formula & symmetry & functional & result \\
\hline
EuSO4 & Cmcm & the Hubbard-I limit (on PBEsol, with multiplets scaled to measurement) & Hubbard-I f-ion valence 2 \\
Cs2KCeI6 & Fm-3m & the Hubbard-I limit (on PBEsol, with multiplets scaled to measurement) & Hubbard-I f-ion valence 3; energy cost of promoting an electron from the occupied bands into the f states within Hubbard-I 4.7 eV \\